DFT results

cubic PdCr2Te4 in No. 227; r2SCAN+rVV10; bulk modulus 68 GPa
W4Cr3 in P6/mmm; r2SCAN; bulk modulus 305 GPa
cubic BaOsO3; r2SCAN; bulk modulus 196 GPa
VFe in Pm-3m; r2SCAN; bulk modulus 112 GPa [measured: bulk modulus 176 GPa (ultrasonic pulse-echo)]